compound & space group & functional & K0 [GPa] & experiment \\
\hline
Ca3ScNi8 & R3m & r²SCAN & 112 & - \\
wurtzite MgS & P63mc & r2SCAN+rVV10 & 61 & MgS (Fm-3m): bulk modulus = 78.9 GPa (powder, high-pressure equation of state) \\
La6Bi3As2Te & C2/m & r2SCAN+rVV10 & 60 & - \\
ZnY2Sc & P4/mmm & PBEsol & 53 & - \\
Ca2LaBi5 & I4/mmm & r2SCAN+rVV10 & 51 & - \\
Mn2MoN3 & Cm & r²SCAN & 126 & - \\
Pd4CuSi3 & P4/mmm & PET-MAD-S 1.6 (machine-learned potential) & 158 & - \\
AgCrF6 & P-1 & r2SCAN+U+rVV10 & 41 & - \\